Computed values

Crystal  Space group  Method  Remark  Result  observed
CoWZrSi2  I-4m2  PBEsol  -  elastic constant C13 155.6 GPa; elastic constant C33 300.6 GPa; elastic constant C44 48.26 GPa; largest single-site spin moment (m_max) 0.875 Bohr magnetons; νH 0.373; vL (polycrystal) 5.500 km s⁻¹  -
HfZrPtS6  P3m1  rVV10  -  elastic constant C13 15.31 GPa; elastic constant C33 41.73 GPa; elastic constant C44 12.97 GPa; νH 0.236  -
NaAg4Cl5  I4/mmm  PBEsol  -  elastic constant C13 38.69 GPa; elastic constant C33 74.87 GPa; elastic constant C44 6.02 GPa; νH 0.410; vL (polycrystal) 3.471 km s⁻¹; vt (polycrystal) 1.354 km s⁻¹  -
Pt3W  P4/mmm  r2SCAN  -  elastic constant C13 219.2 GPa; elastic constant C33 407.1 GPa; elastic constant C44 100.4 GPa; νH 0.336; vL (polycrystal) 4.502 km s⁻¹; vt (polycrystal) 2.239 km s⁻¹  -
ordered Sn0.2Si0.8C  P3m1  r2SCAN  -  elastic constant C13 57.27 GPa; elastic constant C33 512.0 GPa; elastic constant C44 134.3 GPa; νH 0.182; hardness (Vickers, empirical estimate) 24.65 GPa; vL (polycrystal) 9.959 km s⁻¹  -
MoTi2Mg  P4/mmm  PBEsol  -  elastic constant C13 66.05 GPa; elastic constant C33 96.97 GPa; elastic constant C44 25.02 GPa; νH 0.333; vL (polycrystal) 5.290 km s⁻¹; vt (polycrystal) 2.645 km s⁻¹  -
Pu2Pd2In  P4/mbm  PBEsol  not the ground state  elastic constant C13 85.26 GPa; elastic constant C33 118.2 GPa; elastic constant C44 45.13 GPa; largest single-site spin moment (m_max) 4.843 Bohr magnetons; νH 0.353; vL (polycrystal) 3.288 km s⁻¹  -
SnRaCl6  R-3  r2SCAN  -  elastic constant C13 17.22 GPa; elastic constant C33 67.48 GPa; elastic constant C44 14.29 GPa; νH 0.281; vL (polycrystal) 3.065 km s⁻¹; vt (polycrystal) 1.691 km s⁻¹  -
InZrLu2  P4/mmm  HSE06  -  elastic constant C13 58.95 GPa; elastic constant C33 85.12 GPa; elastic constant C44 75.77 GPa; νH 0.239; vL (polycrystal) 3.745 km s⁻¹; vt (polycrystal) 2.194 km s⁻¹  -
Al4CoIr5  P4/mmm  PBEsol  -  elastic constant C13 202.0 GPa; elastic constant C33 353.9 GPa; elastic constant C44 151.0 GPa; largest single-site spin moment (m_max) 2.021 Bohr magnetons; νH 0.296; vL (polycrystal) 5.395 km s⁻¹  -
GeSi5  P3m1  PBEsol  -  elastic constant C13 40.99 GPa; elastic constant C33 186.8 GPa; elastic constant C44 54.57 GPa; νH 0.225; hardness (Vickers, empirical estimate) 9.121 GPa; vL (polycrystal) 7.685 km s⁻¹  -
Fe2Na2OSe2  I4/mmm  PBEsol  -  elastic constant C13 21.92 GPa; elastic constant C33 72.11 GPa; elastic constant C44 19.39 GPa; largest single-site spin moment (m_max) 3.126 Bohr magnetons; νH 0.258; vL (polycrystal) 4.240 km s⁻¹  ordered moment = 3 μB (powder, for Fe, 57Fe Mössbauer hyperfine field extrapolated to 0 K)
Ni2GaAl  P4/mmm  PBEsol  -  elastic constant C13 158.2 GPa; elastic constant C33 207.6 GPa; elastic constant C44 113.5 GPa; νH 0.338; vL (polycrystal) 5.875 km s⁻¹; vt (polycrystal) 2.906 km s⁻¹  -
MnTa2  I4/mmm  PBEsol  -  elastic constant C13 170.9 GPa; elastic constant C33 366.5 GPa; elastic constant C44 92.88 GPa; νH 0.316; vL (polycrystal) 4.969 km s⁻¹; vt (polycrystal) 2.575 km s⁻¹  -
Zr2S  P-3m1  r2SCAN  -  elastic constant C13 100.7 GPa; elastic constant C33 200.4 GPa; elastic constant C44 75.69 GPa; νH 0.316; vL (polycrystal) 5.822 km s⁻¹; vt (polycrystal) 3.018 km s⁻¹  -
Rh2WMg  P4/mmm  PBEsol  -  elastic constant C13 129.9 GPa; elastic constant C33 217.9 GPa; elastic constant C44 123.8 GPa; direction-averaged ωp 6.451 eV; ab-plane unscreened plasma frequency 6.236 eV; Drude ħω_p (c-axis component) 6.860 eV  -
CuNi3Fe2  P4/mmm  PBEsol  -  elastic constant C13 167.3 GPa; elastic constant C33 294.4 GPa; elastic constant C44 135.4 GPa; largest single-site spin moment (m_max) 2.546 Bohr magnetons; νH 0.302; vL (polycrystal) 6.002 km s⁻¹  -
LaH2I  R-3m  HSE06+D3(BJ)  -  elastic constant C13 10.83 GPa; elastic constant C33 55.52 GPa; elastic constant C44 14.11 GPa; νH 0.232  -
GaK2H5  P4/mmm  PBEsol+D3(BJ)  -  elastic constant C13 13.82 GPa; elastic constant C33 79.34 GPa; elastic constant C44 21.10 GPa; νH 0.205; vL (polycrystal) 4.621 km s⁻¹; vt (polycrystal) 2.816 km s⁻¹  -
InGa3Al4As8  R3m  PBEsol  -  elastic constant C13 35.38 GPa; elastic constant C33 136.6 GPa; elastic constant C44 33.59 GPa; νH 0.264; hardness (Vickers, empirical estimate) 5.804 GPa; vL (polycrystal) 5.117 km s⁻¹  -
ZrIr2In  I4/mmm  PBEsol  -  elastic constant C13 175.4 GPa; elastic constant C33 327.5 GPa; elastic constant C44 109.6 GPa; Drude ħω_p (c-axis component) 8.326 eV; ρλ along the c-axis 6.091 10⁻¹⁶ Ω m²; νH 0.308  -
NbNiTe  P3m1  rVV10  -  elastic constant C13 86.46 GPa; elastic constant C33 83.94 GPa; elastic constant C44 28.94 GPa; νH 0.381; vL (polycrystal) 3.989 km s⁻¹; vt (polycrystal) 1.751 km s⁻¹  -
AgScLa2  P4mm  PBEsol  -  elastic constant C13 29.21 GPa; elastic constant C33 42.00 GPa; elastic constant C44 31.50 GPa; direction-averaged ωp 3.814 eV; ab-plane unscreened plasma frequency 3.985 eV; Drude ħω_p (c-axis component) 3.449 eV  -
VAuS2  R-3m  r2SCAN  -  elastic constant C13 83.40 GPa; elastic constant C33 377.2 GPa; elastic constant C44 29.39 GPa; νH 0.298; vL (polycrystal) 4.751 km s⁻¹; vt (polycrystal) 2.547 km s⁻¹  -